Values from experiment

| formula | unit cell volume [Å³], measured |
|---|---|
| UO3 (α, P-3m1, Z = 1) | 57.26 |
| GaSb (zincblende, F-43m, 8 atoms per cell) | 226.4 |
| Cs2SnI6 (cubic, Fm-3m, Z = 4, powder, 298 K, XRD Rietveld refinement) | 1572 |
| Cs3Mo2Cl9 (hexagonal, K3W2Cl9-related, P63/mmc, Z = 2) | 820.1 |
| V3S4 (P63/m, 14 atoms per cell, 170 K, diffraction) | 236.7 |
| AlTb3C (cubic antiperovskite, Pm-3m, 5 atoms per cell) | 115.9 |
| NaMg3Al6B3Si6O27(OH)4 (dravite (tourmaline type), R3m, hexagonal axes, Z = 3) | 1590 |
| NaPH2O4 (P-1, 32 atoms per cell, diffraction) | 371.3 |
| CaAu2Si2 (ThCr2Si2 type, I4/mmm, 10 atoms per cell, single crystal, X-ray diffraction) | 187 |
| KMnPH2O5 (Pmn21, Z = 2, diffraction) | 232.1 |
| Zn2NCl (Pna21, Z = 4, 293 K, X-ray diffraction) | 269.5 |
| MgAl2O4 (spinel, Fd-3m, 56 atoms per cell, single crystal) | 523.4 |
| HgTe (zincblende, F-43m, 8 atoms per cell) | 266.3 |
| PuPt3 (Cu3Au type, Pm-3m, Z = 1) | 69.27 |
| LuNi4In (MgCu4Sn type, F-43m, Z = 4) | 342.6 |
| Pb4Fe3O8Br (P4/mmm, Z = 1, 10 K, neutron powder diffraction) | 237.6 |
| Hg (β (body-centered tetragonal), I4/mmm, 2 atoms per cell, phase formed below 79 K) | 45.09 |
| ThSiO4 (I41/amd, 24 atoms per cell, diffraction) | 322.4 |
| ZnGeO3 (ilmenite type, high-pressure phase, R-3, hexagonal axes, 30 atoms per cell) | 294.9 |
| MgCd3 (D0_19, P63/mmc, 8 atoms per cell) | 169.8 |
| Np2O2S (hexagonal, P-3m1, 5 atoms per cell) | 91.88 |
| CeNi3 (D0_21, P63/mmc, 24 atoms per cell) | 349 |
| CuCl (sphalerite, F-43m, 8 atoms per cell, 298 K) | 158.9 |
| U6Mn (tetragonal, I4/mcm, Z = 4) | 551.1 |